Computed values

* strontium zinc tantalate in P-3m1, no. 164, n-type conduction: r2SCAN with spin–orbit coupling Seebeck coefficient at 900 K (doping 1e+18 per cm³) -688 μV/K, Seebeck coefficient at 900 K (doping 1e+19 per cm³) -491 μV/K, Seebeck coefficient at 900 K (doping 1e+20 per cm³) -303 μV/K, Seebeck coefficient at 900 K (doping 1e+21 per cm³) -156 μV/K
* potassium hafnium tungsten oxide K2HfWO6 in Fm-3m, no. 225: DFT (PBEsol) lowest optical phonon at the zone centre (negative if imaginary) 121.1 cm⁻¹, mean electronic relative permittivity 5.343, long-wavelength refractive index (mean over directions) 2.312, birefringence (extraordinary less ordinary index) 0.000
* samarium cobalt boride SmCo4B4 in P42/n, no. 86, neutral Sm monovacancy, at the Sm-rich extreme: r2SCAN meta-GGA defect formation energy 3.86 eV
* ZnAlON in Pca21, no. 29, p-type carriers: r2SCAN with spin–orbit coupling highest power factor over relaxation time (300 K) 16 ×10¹⁰ W/(m K² s), highest power factor over relaxation time (600 K) 33 ×10¹⁰ W/(m K² s), highest power factor over relaxation time (900 K) 45 ×10¹⁰ W/(m K² s)
* C12H12BrIO2 in P-1: r2SCAN+rVV10 nearest neighbours (C–H) 1.08 Å, nearest neighbours (C–O) 1.22 Å, nearest neighbours (C–C) 1.39 Å, nearest neighbours (C–Br) 1.90 Å, nearest neighbours (C–I) 2.13 Å
* strontium zinc telluride Sr2ZnTe3 in Pnma, no. 62: r2SCAN+rVV10 energy above hull 68 meV/atom, cohesive energy 3.65 eV/atom, density 5.32 g/cm³, formation energy with spin-orbit coupling -1.462 eV/atom
* La2ZnMnO6 in P21/c, at 600 K: r2SCAN+U frequency below which heat is carried in 100 nm grains (50%) 63 cm-1, frequency below which heat is carried in 100 nm grains (90%) 347 cm-1
* Hf2ON2 in P1, no. 1, substitutional Nb impurity at the Hf site, 1a (0.51, 0.0, 0.49): HSE06 hybrid DFT transition level above valence band (+1/0) 2.52 eV, transition level below conduction band (+1/0) 0.63 eV, transition level above valence band (0/-1) 2.89 eV, transition level below conduction band (0/-1) 0.27 eV
* Ru2CoNi3 in P3m1: r2SCAN meta-GGA density of states within about 0.2 eV of the Fermi level 1.286 states/eV per atom, spin polarisation near the Fermi level -52.09 %, largest spin moment on one atom 1.851 μB
* LaCeMg2Hg4 in R-3m: r2SCAN meta-GGA states at Fermi level with spin-orbit coupling 0.52 per eV per atom
* CaGeO3 in P-1: r2SCAN meta-GGA calculated band gap 4.03 eV
* BiSc8S4 in I4/m: r2SCAN meta-GGA field gradient Vzz (Bi) -31.0 ×10²¹ V/m², field gradient's asymmetry (Bi) 0.00, quadrupole coupling size (Bi) 316 MHz, highest NQR line (Bi) 52.7 MHz, field gradient Vzz (S) 1.01 ×10²¹ V/m², field gradient's asymmetry (S) 0.27
* GaAl4Se4S4 in F-43m, no. 216: r2SCAN+rVV10 volume 19.5 Å³/atom
* Y3Se2S2 in C2/m: r2SCAN+rVV10 elastic constant (C46) -9.7 GPa
* Ti4WRh3 intermetallic in P4/mmm, no. 123: r2SCAN meta-GGA calculated band gap 0.00 eV
* lanthanum silver carbide LaAgC in C2/m, no. 12: r2SCAN meta-GGA volume 20.9 Å³/atom
* Na2HoIO6 in P21/c, no. 14: r2SCAN shifted to the HSE06 gap (remark: 4f levels left out) onset of direct absorption at 1 per μm 5.02 eV, calculated onset above band gap 0.35 eV, onset of direct absorption at 10 per μm 5.70 eV, direct absorption at 589 nm 0.00 per μm, efficiency of an ideal solar cell 0.5 μm thick by direct absorption 0.0 %
* TiAuAl intermetallic in P63/mmc, no. 194, (0001) facet: r2SCAN meta-GGA surface energy 1.47 J/m2
* glassy Si0.76Y0.24O0.43N0.96: r2SCAN+rVV10 (remark: a learned potential made the glass) density 3.578 g/cm³, Young's modulus 160.618 GPa, mean coordination of the cations 4.538, mean bond length 1.938 Å, formation energy -1.847 eV/atom
* RhPd in R-3m: r2SCAN meta-GGA bulk modulus 226 GPa; vs expt.: Rh0.5Pd0.5 (fcc solid solution, Fm-3m): bulk modulus 223 GPa (300 K, synchrotron XRD in diamond anvil cell)
* MgPt12In3 in P4/mmm: r2SCAN meta-GGA plasma frequency 4.47 eV, rms Fermi velocity 3.93 ×10⁵ m/s, resistivity times mean free path 10.7 ×10⁻¹⁶ Ω m², lowest plasma frequency 3.82 eV, highest plasma frequency 4.77 eV, resistivity times mean free path along best axis 9.38 ×10⁻¹⁶ Ω m²
* Na4Bi3InS8 in R-3m: r2SCAN meta-GGA electrons per atom (filled shells, Bi 6s) 2.0, band centre from the valence band top (filled shells, Bi 6s) -9.53 eV, electrons per atom (filled shells, Bi 6p) 2.1, electrons per atom (filled shells, In 5s) 0.9, band centre from the valence band top (filled shells, In 5s) -5.73 eV, electrons per atom (filled shells, In 5p) 1.5
* In2TeSe2 in C2/m, no. 12: r2SCAN with spin–orbit coupling (remark: The undoped crystal's own electrons and holes change the coefficient by 10 μV/K or more up to 10¹⁸ per cm³ at 600 K and up to 10¹⁹ at 900 K, and the second set's often at heavier doping and lower temperature too. Those values, of which some even have their sign reversed, hang on the gap, and on giving electrons and holes the same relaxation time. r2SCAN usually makes a gap too narrow. HSE06 gives these bands a gap of 0.91 eV) undoped conductivity over relaxation time (best conducting, 600 K) 0.026 ×10¹⁸ per Ω m s, undoped conductivity over relaxation time (best conducting, 900 K) 0.39 ×10¹⁸ per Ω m s, undoped conductivity over relaxation time (second, 600 K) 0.0064 ×10¹⁸ per Ω m s, undoped conductivity over relaxation time (second, 900 K) 0.093 ×10¹⁸ per Ω m s, undoped conductivity over relaxation time (third, 600 K) 0.0060 ×10¹⁸ per Ω m s, undoped conductivity over relaxation time (third, 900 K) 0.088 ×10¹⁸ per Ω m s
* iron nitride Fe8N in Fm-3m, no. 225: r2SCAN meta-GGA density 7.48 g/cm³, cohesive energy 4.60 eV/atom, states at Fermi level 1.04 per eV per atom; vs expt.: Fe8N (α'', I4/mmm): density 7.41 g/cm³
* cobalt aluminum oxide Co5AlO8 in R-3m, no. 166: r2SCAN+U rms displacement along one axis at 0 K (Co) 0.035 Å, rms displacement along one axis at 0 K (Al) 0.042 Å, rms displacement along one axis at 0 K (O) 0.048 Å
* Rh(110) (Fm-3m) contact to SiC(110) (F-43m): r2SCAN+rVV10 with HSE06 band edges (remark: this method failed a lab check: a barrier's change between two metals on one substrate) electron barrier 0.94 eV, hole barrier 1.29 eV
* TlCdAsBr6 in P312, no. 149: r2SCAN+rVV10 shifted to the HSE06 gap onset of direct absorption at 1 per μm 3.36 eV, calculated onset above band gap 0.32 eV, onset of direct absorption at 10 per μm 3.48 eV, direct absorption at 589 nm 0.00 per μm, efficiency of an ideal solar cell 0.5 μm thick by direct absorption 1.7 %
* zinc-blende beryllium monosulfide, substitutional vanadium impurity at the Be site, in the growth environment that most promotes this defect: r2SCAN with HSE06 band edges formation energy with Fermi level at valence band top (charge +3) 0.60 eV, formation energy with Fermi level at valence band top (charge +2) -0.13 eV, formation energy with Fermi level at valence band top (charge +1) -0.17 eV, formation energy with Fermi level at valence band top (charge 0) 2.15 eV, formation energy with Fermi level at valence band top (charge -1) 6.17 eV, formation energy with Fermi level at valence band top (charge -2) 11.11 eV
* Al2(AsO4)(OH)3 in C2/m, no. 12: r2SCAN meta-GGA energy above hull 0.0 meV/atom, cohesive energy 4.87 eV/atom, density 3.05 g/cm³
* glassy (SiO2)0.594(Al2O3)0.143(ZrO2)0.263: r2SCAN+rVV10 (remark: a learned potential made the glass; this method failed its lab check; its conductivities tend to be low) Allen-Feldman thermal conductivity (100 K) 0.423 W/(m K), Allen-Feldman thermal conductivity (150 K) 0.584 W/(m K), Allen-Feldman thermal conductivity (200 K) 0.695 W/(m K), Allen-Feldman thermal conductivity (250 K) 0.775 W/(m K), Allen-Feldman thermal conductivity (400 K) 0.916 W/(m K), Allen-Feldman thermal conductivity (500 K) 0.966 W/(m K)
* CrRu2 intermetallic in C2/m, no. 12: r2SCAN meta-GGA volume 13.4 Å³/atom
* PdNb2Se6 in C2/m, -1.5% biaxial strain in the (100) plane: r2SCAN+D3(BJ) density of states within about 0.2 eV of the Fermi level 0.161 states/eV per atom, energy relative to the unstrained cell 3.626 meV/atom, mean in-plane stress, positive in tension -1.788 GPa